LaAsS (Pnma); r²SCAN shifted to the HSE06 gap; calculated onset energy in excess of the band gap Eg 0.48 eV; direct optical absorption onset E_onset at 10 μm⁻¹ 2.16 eV; direct absorption coefficient at 589 nm 6.1 per μm; photovoltaic efficiency limit of a 0.5 μm film from direct optical transitions 16.0 %
Sr4SiP4 (P42/nmc); r²SCAN+rVV10; electron DOS effective mass 1.1 mₑ; effective density of states at the conduction band edge at 300 K 3e+19 cm^-3; energy separation to the next conduction band 0.41 eV; valence-band hole effective mass 1.2 mₑ; m*_DOS,h 2.8 mₑ; effective density of states in the valence band at 300 K 1.2e+20 cm^-3
m-LaNbO₄; SevenNet-0 (machine-learned potential) (remark: doubtful); cell volume per atom 15 Å³/atom [experiment: volume 13.85 Å³/atom (diffraction)]
AgAuZnSiSe₄ (I4̄); HSE06; ρ_calc 6.132 g cm⁻³; average nearest-neighbor distance 2.406 Å; lattice constant a 5.607 Å; cell length c 12.30 Å; mean Se-site bond distance (CN = 4) 2.515 Å
K₂ZnSb(SH)S₃ (P1̄), N_S, Wyckoff site 2i, x = 0.01, y = 0.8, z = 0.29; HSE06; acceptor ionization energy (0/1-) 1.34 eV; (0/1-) level's depth below the conduction band minimum 2.35 eV
Nb₆WGa (Pm3̄); r²SCAN; heat of formation -0.1 eV atom⁻¹
Y₅RhS₄ (I4/mmm); r²SCAN; lightness in the CIE L*a*b* color space 65; CIELAB red-green coordinate a* 13; b* -5; C* 14
Ge₃SSeTe (010) surface (Cm), 7.9 Å thick film; PBEsol; calculated band gap Eg 0.7 eV
MgGaAl₆ (Amm2); r²SCAN; electric field gradient (EFG) Vzz at magnesium nuclei 0.27 ×10²¹ V/m²; Mg quadrupolar asymmetry parameter ηQ 0.62; abs(CQ) for Mg 1.31 MHz; highest pure quadrupole resonance frequency of magnesium 0.369 MHz; electric field gradient (EFG) Vzz at gallium nuclei 0.64 ×10²¹ V/m²; Ga quadrupolar asymmetry parameter ηQ 0.52
HgF (I4/mmm), at 0.5 GPa; optPBE-vdW; wavenumber of the lowest-lying optical phonon at the Brillouin zone centre (negative if imaginary) 41.59 cm⁻¹
TaAu₅ (P4/mmm); r²SCAN; bulk modulus B 166 GPa
CoSb₂O₆ (P3̄1m); r²SCAN+U; cell volume per atom 12 Å³/atom [experiment: CoSb2O6 (P42/mnm): volume 11.14 Å³/atom (diffraction)]